Computed values

Task: estimate the HSE06 hybrid DFT result for ZnFrF4 [I4/mcm].
Answer: calculated energy band gap 1.87 eV

Q: What does HSE06 hybrid DFT give for In4AuAgYb2 [Amm2] (uniaxial strain ∥ [010]: +1.5%)?
A: The calculated energy band gap is 0.00 eV.

Q: What does HISS give for scandium bismuthide (ScBi) [R-3m] (at the lattice parameters of AmBi)?
A: The calculated energy band gap is 0.00 eV.

Q: What does HISS give for Mo4W5 [I4/mmm] ((100) plane strained biaxially by -2%)?
A: The calculated energy band gap is 0.00 eV.

Q: What does an optimally tuned hybrid with spin-orbit coupling give for scheelite-type silver perrhenate?
A: The calculated energy band gap is 4.70 eV.

Q: What does HSE06 hybrid DFT give for TaNa5S4Br2 [Amm2]?
A: The calculated energy band gap is 3.62 eV.

Task: estimate the DD-r2SCANH result for C4H12Si [Pnma] (at 6 gigapascals).
Answer: calculated energy band gap 9.80 eV

Task: estimate the r2SCAN0 result for Ag2HgGeS3Te [Cm] (remark: doubtful).
Answer: calculated energy band gap 1.75 eV

Q: What does rVV10 give for delta-yttrium sulfide?
A: The calculated energy band gap is 1.49 eV.
Measurements on Y2S3 (P21/m) find a band gap of 2.58 eV (monoclinic).

Q: What does r2SCAN meta-GGA give for Al5Pt3Y [Pnma]?
A: The calculated energy band gap is 0.00 eV.

Q: What does HSE06 hybrid DFT give for V2RhTe6 [C2/m]?
A: The calculated energy band gap is 0.00 eV.

Q: What does HSE12s give for GaNi6As [P4/mmm]?
A: The calculated energy band gap is 0.00 eV.

Q: What does DFT (PBEsol) give for tetragonal molybdenum digermanide (+1.6% [001] uniaxial strain, lateral dimensions fixed)?
A: The calculated energy band gap is 0.00 eV.
Experiment gives unstrained MoGe2 (phase not stated) a band gap of 0 eV (metallic, no gap).

Q: What does HISS+SOC give for SnNb3Ge5 [C2]?
A: The calculated energy band gap is 0.00 eV.

Task: estimate the HSE06 hybrid DFT result for Au3Cu3As2 [Fmmm].
Answer: calculated energy band gap 1.48 eV

Task: estimate the r2SCAN meta-GGA result for Mg4LaSi2 [P4_2/mnm].
Answer: calculated energy band gap 0.00 eV

Q: What does r2SCAN+rVV10 give for SrThBr6 [Pmma]?
A: The calculated energy band gap is 2.86 eV.

Task: estimate the HSE06 hybrid DFT result for In4Cu2SbPS4 [C222].
Answer: calculated energy band gap 0.60 eV

Q: What does r2SCAN+rVV10 give for Rh3SbTe5 [Cm]?
A: The calculated energy band gap is 0.00 eV.

Q: What does r2SCAN0 give for niobium pentabromide (NbBr5) [P-1] (using the r2SCAN-rVV10 relaxed structure)?
A: The calculated energy band gap is 3.30 eV.
Measurements on NbBr5 (phase not stated) find a band gap of 2.0 eV.

Q: What does optB88-vdW give for Ti2WAl [P4/mmm]?
A: The calculated energy band gap is 0.00 eV.

Task: estimate the r2SCAN meta-GGA result for GaCsH4 [Pnma].
Answer: calculated energy band gap 5.29 eV

Q: What does r2SCAN meta-GGA give for LuY2BiO7 [Cmcm]?
A: The calculated energy band gap is 1.81 eV.

Q: What does HSE06+D3(BJ) give for a free-standing 2D crystal of titanium diselenide (TiSe2) [P6_3/mmc] (2-layer)?
A: The calculated energy band gap is 0.00 eV.
In experiments on TiSe2 (normal phase, 3 trilayers, P-3m1), the band gap is 0.04 eV (few layers, film, 3 layers, 300 K, ARPES lineshape fitting).

Task: estimate the r2SCAN+SOC result for the (001) surface of AgInSn3 [C2/m] (5.8 Å film).
Answer: calculated energy band gap 0.00 eV

Task: estimate the HSE06 hybrid DFT result for BaOHF [Pmn2_1].
Answer: calculated energy band gap 6.11 eV

Task: estimate the BEEF-vdW result for Cd2BaCs2Se4 [C2/m].
Answer: calculated energy band gap 1.39 eV

Task: estimate the HSE06 hybrid DFT result for ZrHf2SeS5 [Cm].
Answer: calculated energy band gap 1.59 eV

Task: estimate the r2SCAN meta-GGA result for SrMg2O3 [Immm].
Answer: calculated energy band gap 4.09 eV

Task: estimate the HSE06 hybrid DFT result for Sr2CuReN4 [P21/m].
Answer: calculated energy band gap 1.79 eV

Q: What does evGW0 give for Ba2B10O17 [P-1] (r2SCAN-optimized structure)?
A: The calculated energy band gap is 9.37 eV.

Task: estimate the HSE06 hybrid DFT result for orthorhombic lanthanum tantalate (uniaxial strain ∥ [100]: +3%).
Answer: calculated energy band gap 4.60 eV